Simulation summary

Li2SrO2 [No. 164] / r²SCAN / volume per atom: 12 Å³ per atom
stannite-type copper manganese tin sulfide, +0.5% (110) biaxial strain / r²SCAN / volume per atom: 20 Å³ per atom
dihafnium sulfide [No. 164] / PET-OMat-S (machine-learned potential) / volume per atom: 19 Å³ per atom
δ-tungsten mononitride [No. 187], +2% (10-10) biaxial strain / SevenNet-0 (machine-learned potential) / volume per atom: 11 Å³ per atom; vs observed: unstrained WN (P-6m2): volume = 10.23 Å³/atom (diffraction)
spinel zinc indate / HSE / volume per atom: 13 Å³ per atom
CsK2F3 [No. 164] / r²SCAN / volume per atom: 21 Å³ per atom
Sc2AlGaN4 [No. 6], superlattice, 1/1 stacking / r²SCAN / volume per atom: 13 Å³ per atom
Sr2Rh4AuSn3 [P-4m2] / r²SCAN / volume per atom: 22 Å³ per atom
Ta4GeC2S [No. 187] / r²SCAN / volume per atom: 14 Å³ per atom
TaPtPd4 [No. 10] / r²SCAN / volume per atom: 15 Å³ per atom
InGaTe5 [No. 36] / PET-MAD-S 1.6+D3(BJ) (machine-learned potential) / volume per atom: 34 Å³ per atom
LiNa2F6 [No. 150] / GGA-PBEsol / volume per atom: 11 Å³ per atom